* TlPb2As2 [R-3m]: rev-vdW-DF2 net moment 0.00 μB/atom
* Heusler Co2MnGe: rev-vdW-DF2 net moment 1.25 μB/atom; vs observed: saturation moment per atom 1.278 μB (saturation magnetisation)